Calculated properties

B2 iron monoaluminide
functional: DFT (r2SCAN)
atomic volume: 12 Å³/atom
measured: volume = 12.32 Å³/atom (diffraction)

TiTaSb in I4/mmm, no. 139
functional: DFT (r2SCAN)
atomic volume: 20 Å³/atom

LaYCoIn in Cmc2_1, no. 36
functional: DFT (r2SCAN)
atomic volume: 25 Å³/atom

ruthenium sesquisilicide in I4/mmm, no. 139
functional: DFT-PBEsol
atomic volume: 13 Å³/atom
measured: Ru2Si3 (P-4c2): volume = 13.47 Å³/atom (diffraction)

AgSb2O6 in C2/m
functional: DFT (r2SCAN)
atomic volume: 13 Å³/atom

LiAl3 in Cmmm
functional: r2SCAN+SOC
atomic volume: 16 Å³/atom

Ba3GeS4O in R3m, no. 160
functional: DFT (r2SCAN)
atomic volume: 29 Å³/atom

cubic Laves phase LuAl2
functional: LAK
atomic volume: 19 Å³/atom

niobium nitride in P-6m2, no. 187
functional: DFT (r2SCAN)
atomic volume: 11 Å³/atom
measured: NbN (Fm-3m): volume = 10.52 Å³/atom (diffraction)

Ba2Cr4GeSe10 in P-1, no. 2
functional: r2SCAN+rVV10
atomic volume: 24 Å³/atom

PrZnSbO in P4/nmm, no. 129
functional: DFT (r2SCAN)
atomic volume: 21 Å³/atom

hexagonal InGaO3 in P63/mmc
functional: DFT-PBE
atomic volume: 12 Å³/atom
measured: volume = 11.42 Å³/atom (diffraction)

SrPt2GaSi in P4/nmm
functional: DFT (r2SCAN)
atomic volume: 19 Å³/atom

Hf2N2Se in P63/mmc, +1.5% biaxial strain in the (0001) plane
functional: DFT-PBEsol
atomic volume: 15 Å³/atom

filled beta-Mn-type Mo3Pt2N
functional: DFT (r2SCAN)
atomic volume: 13 Å³/atom

silicon monotelluride in R3m, no. 160
functional: DFT (r2SCAN)
atomic volume: 25 Å³/atom

TaVW in Imma, no. 74
functional: DFT (r2SCAN)
atomic volume: 16 Å³/atom

Ba2CuAu6Ge in R-3m, no. 166
functional: DFT (r2SCAN)
atomic volume: 24 Å³/atom

Ni5GeGa in P4/mmm, no. 123
functional: DFT (r2SCAN)
atomic volume: 12 Å³/atom

ZrPt2 in I4/mmm, no. 139
functional: DFT (r2SCAN)
atomic volume: 17 Å³/atom

Cr3Sn in Pm-3n, no. 223
functional: DFT (r2SCAN)
atomic volume: 13 Å³/atom

PbCdSn2TeSe3 in Fmmm, no. 69
functional: DFT (r2SCAN)
atomic volume: 28 Å³/atom

In5Sn2 in C2/m, +0.5% uniaxial strain along [100]
functional: MACE-MPA-0 (machine-learned potential)
remark: doubtful: it relaxed to a cell whose proportions differ from the given one's by over 8%
atomic volume: 27 Å³/atom

C10H14 in P2_1/c, no. 14
functional: r2SCAN+rVV10
atomic volume: 8 Å³/atom
measured: volume = 9.38 Å³/atom (220 K, diffraction)